DFT results

## CuGaSeTe in R3m, rhombohedral
HSE06+D3(BJ) results
calculated band gap: 0.00 eV
lab value: CuGaSeTe (I-42d): band gap = 1.4 eV (film, optical transmittance and reflectance)

## SrGeTeO₆ in P312, trigonal
r2SCAN+D3(BJ)-ATM results
energy of formation: -2.01 eV/atom

## Cu7Ag in Fm-3m
r2SCAN results
mean on site force constant (Cu): 102 N/m
mean on site force constant (Ag): 181 N/m

## Cu₂FeSiS₄ in I-42m, tetragonal
r2SCAN results
bulk over shear modulus: 2.49
longitudinal sound speed: 5.81 km/s
transverse sound speed: 2.97 km/s
mean sound speed: 3.33 km/s
Debye temperature: 380 K
minimum lattice thermal conductivity: 0.96 W/(m K)

## Cu-Sn-Bi compound CuSn₂Bi₃ in Imm2, orthorhombic
HSE06, intrinsic part, bands filled at 300 K results
spin Hall conductivity in HSE06: 141 ħ/e S/cm
spin Hall conductivity in HSE06 with the spin along its own flow: 159 ħ/e S/cm

## Pb₂PdBr₆ (lead palladium bromide) in P2₁/c, monoclinic
r2SCAN+rVV10 results
elastic constant (C11): 40.8 GPa
elastic constant (C12): 17.6 GPa
elastic constant (C13): 26.7 GPa
elastic constant (C22): 34.9 GPa
elastic constant (C23): 26.1 GPa
elastic constant (C33): 39.4 GPa

## TlCuGaF₆ (thallium copper gallium fluoride) in C2, monoclinic
HSE06 results
calculated band gap: 4.12 eV

## Li₂BaSnTe₄ (lithium barium tin telluride) in I-42m, tetragonal
r2SCAN+rVV10 results
shear modulus: 14 GPa
Young's modulus: 36 GPa